{"formula": "Ti2FeCoPt2Al2", "sg": "P-4m2", "xc": "r2SCAN", "volume [Å³ per atom]": 13.9}
{"formula": "yttrium nickel silicide (YNi2Si)", "sg": "#194", "xc": "r2SCAN", "volume [Å³ per atom]": 15.8}
{"formula": "InAlPb2", "sg": "P4/mmm", "xc": "r2SCAN", "volume [Å³ per atom]": 27.1}
{"formula": "ordered PtSe1.8Te0.2", "sg": "#8", "xc": "rVV10", "volume [Å³ per atom]": 22.3}
{"formula": "ordered In0.75Ga0.125Al0.125N", "sg": "#156", "case": "under biaxial strain of +2.4% in the (0001) plane", "xc": "GFN1-xTB (tight binding)", "volume [Å³ per atom]": 16.5}
{"formula": "thallium antimony ditelluride (TlSbTe2)", "sg": "#166", "xc": "mBEEF", "volume [Å³ per atom]": 33.7, "experimental value": "volume 32.93 Å³/atom (diffraction)"}
{"formula": "Al7Te8I3Cl2", "sg": "#1", "xc": "r²SCAN+D4", "volume [Å³ per atom]": 33.5}
{"formula": "spinel cadmium indium oxide", "xc": "r²SCAN+rVV10", "volume [Å³ per atom]": 13.8, "experimental value": "volume 13.75 Å³/atom (diffraction)"}
{"formula": "Ni6IrZn intermetallic", "sg": "#123", "xc": "r2SCAN", "volume [Å³ per atom]": 11.3}
{"formula": "ordered Ca0.5Sr0.5F", "sg": "#12", "xc": "r2SCAN", "volume [Å³ per atom]": 22.3}
{"formula": "manganese iron titanium oxide (MnFeTi2O6)", "sg": "#1", "xc": "r²SCAN+U", "volume [Å³ per atom]": 10.8}
{"formula": "Ti2CoIrRh2 intermetallic", "sg": "#13", "xc": "PBEsol", "volume [Å³ per atom]": 13.5}
{"formula": "TcClF3", "sg": "#107", "xc": "r²SCAN+rVV10", "volume [Å³ per atom]": 17.6}
{"formula": "Sn8AgSrBa6O24", "sg": "#38", "xc": "r²SCANh", "volume [Å³ per atom]": 13.9}
{"formula": "SiAs", "sg": "R3m", "xc": "HSE06+D3", "volume [Å³ per atom]": 21.4}
{"formula": "WO3", "sg": "P31m", "xc": "r2SCAN", "volume [Å³ per atom]": 15.1, "experimental value": "WO3 (P21/c): volume 13.22 Å³/atom (diffraction)"}
{"formula": "vanadium carbide (V8C7)", "sg": "#212", "xc": "PBEsol", "volume [Å³ per atom]": 9.3}
{"formula": "Sc4Au2ZnGa intermetallic", "sg": "#166", "xc": "r2SCAN", "volume [Å³ per atom]": 19.1}
{"formula": "strontium lanthanum gallium oxide (Sr2LaGaO5)", "sg": "#69", "xc": "HSE06", "volume [Å³ per atom]": 14.6}
{"formula": "zirconium nitride (Zr5N6)", "sg": "#193", "xc": "r2SCAN", "volume [Å³ per atom]": 12.9}
{"formula": "lithium magnesium chloride (Li2MgCl4)", "sg": "#65", "xc": "TM", "volume [Å³ per atom]": 18.6}
{"formula": "Ta2As", "sg": "Pnnm", "xc": "r2SCAN", "volume [Å³ per atom]": 17.0}
{"formula": "wulfenite (PbMoO4)", "sg": "I41/a", "xc": "PBE+U", "volume [Å³ per atom]": 15.6, "experimental value": "volume 14.90 Å³/atom (diffraction)"}
{"formula": "Nb2WTiC4", "sg": "Cm", "xc": "r2SCAN", "volume [Å³ per atom]": 11.1}